Computed values

We ran r2SCAN on KAsO2NH (R-3) and found that its rigidity modulus is 16 GPa and its Young modulus is 40 GPa.

We ran r2SCAN on theta-TaN (P-6m2) and found that its rigidity modulus is 258 GPa, its Young modulus is 625 GPa, its negative ratio of transverse to axial strain is 0.21, its D_calc is 15 g/cm^3, its B is 361 GPa and its elastic anisotropy index Aᵁ is 0.10. As measured, it has a bulk modulus of 369 GPa (powder, synchrotron XRD in a diamond anvil cell to 41 GPa). As measured, TaN (hexagonal) has a Young's modulus of 590 GPa. As measured, TaN (phase not stated) has a density of 14.1 g/cm³ (X-ray density).

When ErCrO3 (Pnma) is calculated with r2SCAN, the rigidity modulus is 109 GPa and the Young modulus is 279 GPa.

We ran r2SCAN on TiCoIrIn (F-43m) and found that its rigidity modulus is 73.7 GPa, its Young modulus is 195 GPa, its negative ratio of transverse to axial strain is 0.33, its D_calc is 11.4 g/cm^3, its B is 187 GPa and its elastic anisotropy index Aᵁ is 0.69.

We ran r2SCAN on Hg8Ir8O27 (P-4m2) and found that its rigidity modulus is 84 GPa and its Young modulus is 219 GPa.

We ran r2SCAN on Pd5Ge (C2/m) and found that its rigidity modulus is 46.6 GPa, its Young modulus is 128 GPa, its negative ratio of transverse to axial strain is 0.37, its D_calc is 11.2 g/cm^3, its B is 170 GPa and its elastic anisotropy index Aᵁ is 0.91.

When DyCr6Ge6 (Amm2) is calculated with r2SCAN, the rigidity modulus is 80.1 GPa, the Young modulus is 182 GPa, the negative ratio of transverse to axial strain is 0.14, the D_calc is 7.37 g/cm^3, the B is 78.9 GPa and the elastic anisotropy index Aᵁ is 0.26.

When Sc8NiZn2 (C2/m) is calculated with r2SCAN, the rigidity modulus is 30.4 GPa, the Young modulus is 79.7 GPa, the negative ratio of transverse to axial strain is 0.31, the D_calc is 4.00 g/cm^3, the B is 69.9 GPa and the elastic anisotropy index Aᵁ is 1.1.